First-principles data

| formula | space group | case | functional | remark | result | expt. |
|---|---|---|---|---|---|---|
| ZrAl4C4 | P-3m1 | - | r2SCAN | - | isochoric heat capacity (50 K) 8.1 J/(mol K); isochoric heat capacity (100 K) 42.3 J/(mol K); isochoric heat capacity (200 K) 109.8 J/(mol K); isochoric heat capacity (298 K) 152.1 J/(mol K); isochoric heat capacity (600 K) 200.7 J/(mol K); isochoric heat capacity (1000 K) 215.1 J/(mol K) | - |
| ScAlO<sub>3</sub> | R3c | - | r2SCAN | - | mean linear thermal expansion coefficient at 300 K 5.231 10⁻⁶/K; mean Grüneisen parameter at 300 K 0.986; heat capacity at constant pressure at 300 K 87.60 J/(mol K); entropy at 298.15 K 66.25 J/(mol K) | ScAlO3 (Pnma): linear thermal expansion coefficient = 9 10⁻⁶/K (283 to 1373 K, high-temperature X-ray powder diffraction) |
| SrCa3Pd | Pmn21 | - | r2SCAN+rVV10 | - | energy above hull 44 meV/atom; cohesive energy 2.88 eV/atom; states at Fermi level 0.64 per eV per atom; unenhanced Sommerfeld coefficient 7.55 mJ/(mol K²); density 2.72 g/cm³ | - |
| TaWSe<sub>4</sub> | P-6m2 | - | r2SCAN+rVV10 | - | energy above hull 19 meV/atom; cohesive energy 5.35 eV/atom; states at Fermi level 0.26 per eV per atom; unenhanced Sommerfeld coefficient 3.72 mJ/(mol K²); density 8.76 g/cm³; formation energy with spin-orbit coupling -0.744 eV/atom | W0.50Ta0.50Se2 (alloy, CdCl2 type, R-3m): density = 8.999 g/cm³ (powder, X-ray density) |
| GdNiC<sub>2</sub> | Amm2 | - | r2SCAN, quasi-harmonic to first order, at constant pressure, with the electrons' part, if any | - | heat capacity at constant pressure at 300 K by r2SCAN 77.6 J/(mol K) | - |
| Ti3Al | P63/mmc | - | PET-OMat, harmonic, on a structure that the potential relaxed and DFT didn't | - | ratio of the lowest phonon gap's upper edge to its lower (1 if there is no gap) by a learned potential 1.05; zero-point energy by a learned potential 38.9 meV per atom; vibrational entropy at 298 K by a learned potential 110.4 J/(mol K) | - |
| HfFe<sub>4</sub>Zn | F-43m | - | r2SCAN | - | energy above hull 86 meV/atom; cohesive energy 4.47 eV/atom; states at Fermi level 1.26 per eV per atom; unenhanced Sommerfeld coefficient 17.82 mJ/(mol K²); density 9.52 g/cm³; formation energy with spin-orbit coupling -0.060 eV/atom | - |
| ScMgCo4 | F-43m | - | r2SCAN | - | energy above hull 0.0 meV/atom; cohesive energy 4.27 eV/atom; states at Fermi level 1.03 per eV per atom; unenhanced Sommerfeld coefficient 14.52 mJ/(mol K²); density 6.27 g/cm³ | - |
| Fe3Ni20B6 | Fm-3m | - | r2SCAN | - | energy above hull 0.0 meV/atom; cohesive energy 5.21 eV/atom; states at Fermi level 0.52 per eV per atom; unenhanced Sommerfeld coefficient 36.0 mJ/(mol K²); density 8.37 g/cm³ | - |
| CdNiSn2N4 | I-4 | 1 + 1 superlattice | PBEsol+DMFT | - | electronic heat capacity coefficient γ 27.640 mJ/(mol K²) | - |
| Ti5MoCo4 | P4/mmm | - | r2SCAN | - | energy above hull 25 meV/atom; cohesive energy 5.12 eV/atom; states at Fermi level 0.66 per eV per atom; unenhanced Sommerfeld coefficient 15.4 mJ/(mol K²); density 6.85 g/cm³ | - |
| NiGe<sub>2</sub>P<sub>3</sub> | Imm2 | - | r2SCAN | - | energy above hull 31 meV/atom; cohesive energy 3.96 eV/atom; states at Fermi level 0.25 per eV per atom; unenhanced Sommerfeld coefficient 3.54 mJ/(mol K²); density 4.47 g/cm³ | - |
| Ta<sub>2</sub>NbS<sub>6</sub> | Cm | - | PBEsol+DMFT | - | electronic heat capacity coefficient γ 19.314 mJ/(mol K²) | - |
| BiIn<sub>2</sub>UO<sub>8</sub> | Cmmm | - | r2SCAN | - | energy above hull 63 meV/atom; cohesive energy 5.02 eV/atom; states at Fermi level 0.10 per eV per atom; unenhanced Sommerfeld coefficient 2.8 mJ/(mol K²); density 7.99 g/cm³; formation energy with spin-orbit coupling -2.064 eV/atom | - |
| Be<sub>2</sub>SnGeP<sub>4</sub> | I-4 | - | r2SCAN | - | isochoric heat capacity (50 K) 25.6 J/(mol K); isochoric heat capacity (100 K) 67.2 J/(mol K); isochoric heat capacity (200 K) 129.6 J/(mol K); isochoric heat capacity (298 K) 160.0 J/(mol K); isochoric heat capacity (600 K) 188.0 J/(mol K); isochoric heat capacity (1000 K) 195.2 J/(mol K) | - |
| GeSi<sub>4</sub>C<sub>5</sub> | I-4m2 | - | PBEsol | - | lowest optical phonon at the zone centre (negative if imaginary) 183.5 cm⁻¹; mean linear thermal expansion coefficient at 300 K 2.410 10⁻⁶/K; mean Grüneisen parameter at 300 K 0.695; heat capacity at constant pressure at 300 K 143.0 J/(mol K); entropy at 298.15 K 103.0 J/(mol K) | - |
| Cr<sub>5</sub>Pb | Cmmm | using the V<sub>5</sub>Pb cell parameters | PBEsol+DMFT | - | electronic heat capacity coefficient γ 59.814 mJ/(mol K²) | - |
| Ba2Ta2O7 | Cmcm | - | r2SCAN | - | isochoric heat capacity (50 K) 48 J/(mol K); isochoric heat capacity (100 K) 108 J/(mol K); isochoric heat capacity (200 K) 183 J/(mol K); isochoric heat capacity (298 K) 219 J/(mol K); isochoric heat capacity (600 K) 256 J/(mol K); isochoric heat capacity (1000 K) 267 J/(mol K) | - |
| Sr8Al | I4/mmm | - | r2SCAN | - | energy above hull 105 meV/atom; cohesive energy 1.95 eV/atom; states at Fermi level 0.80 per eV per atom; unenhanced Sommerfeld coefficient 17.01 mJ/(mol K²); density 2.80 g/cm³ | - |
| ScTe<sub>3</sub> | Cmcm | - | r2SCAN+rVV10 | - | energy above hull 89 meV/atom; cohesive energy 3.74 eV/atom; states at Fermi level 0.23 per eV per atom; unenhanced Sommerfeld coefficient 2.20 mJ/(mol K²); density 6.34 g/cm³; formation energy with spin-orbit coupling -0.805 eV/atom | - |
| LaMgIr<sub>2</sub>Ge<sub>2</sub> | P-3m1 | - | r2SCAN | - | energy above hull 76 meV/atom; cohesive energy 5.31 eV/atom; states at Fermi level 0.60 per eV per atom; unenhanced Sommerfeld coefficient 8.52 mJ/(mol K²); density 10.08 g/cm³; formation energy with spin-orbit coupling -0.692 eV/atom | - |
| NbMo<sub>2</sub>Ru<sub>3</sub> | P-6m2 | - | PBEsol+DMFT | - | electronic heat capacity coefficient γ 16.548 mJ/(mol K²) | - |
| Zr<sub>2</sub>Ga<sub>3</sub> | Fdd2 | - | r2SCAN | - | energy above hull 0.0 meV/atom; cohesive energy 4.67 eV/atom; states at Fermi level 0.46 per eV per atom; unenhanced Sommerfeld coefficient 5.40 mJ/(mol K²); density 7.25 g/cm³ | - |
| FePd<sub>3</sub>Al<sub>4</sub> | P4/mmm | - | PBEsol+DMFT | - | electronic heat capacity coefficient γ 7.200 mJ/(mol K²) | - |
| amorphous Mo<sub>49</sub>Al<sub>22</sub>Si<sub>29</sub> | - | - | r2SCAN | a learned potential made the glass | vibrational entropy at 300 K 3.13 k_B per atom; zero-point energy 45.1 meV/atom | - |
| NiIr6Ga5 | Immm | - | r2SCAN | - | energy above hull 0.0 meV/atom; cohesive energy 5.51 eV/atom; states at Fermi level 0.31 per eV per atom; unenhanced Sommerfeld coefficient 8.8 mJ/(mol K²); density 15.87 g/cm³; formation energy with spin-orbit coupling -0.357 eV/atom | - |
| Co<sub>2</sub>RhPt | P4/mmm | - | r2SCAN | - | energy above hull 20 meV/atom; cohesive energy 5.22 eV/atom; states at Fermi level 0.75 per eV per atom; unenhanced Sommerfeld coefficient 7.04 mJ/(mol K²); density 13.23 g/cm³; formation energy with spin-orbit coupling -0.067 eV/atom | - |
| BaSr<sub>2</sub>Te<sub>3</sub> | P-3m1 | - | PBEsol | - | entropy at 298.15 K 284.40 J/(mol K) | - |
| TiAl3-type VPt<sub>3</sub> | - | (100) in-plane biaxial strain of +1.5% | PBEsol+DMFT | - | electronic heat capacity coefficient γ 17.472 mJ/(mol K²) | - |
| YTiO<sub>3</sub> | R3c | - | PBEsol+DMFT | - | electronic heat capacity coefficient γ 47.660 mJ/(mol K²) | - |
| Nd<sub>2</sub>Co<sub>2</sub>Al | Immm | under 5 GPa pressure | PBEsol+DMFT | - | electronic heat capacity coefficient γ 10.375 mJ/(mol K²) | - |
| Y<sub>2</sub>Rh<sub>6</sub>B | Fm-3m | - | r2SCAN | - | energy above hull 0.0 meV/atom; cohesive energy 5.98 eV/atom; states at Fermi level 0.65 per eV per atom; unenhanced Sommerfeld coefficient 13.68 mJ/(mol K²); density 9.83 g/cm³ | - |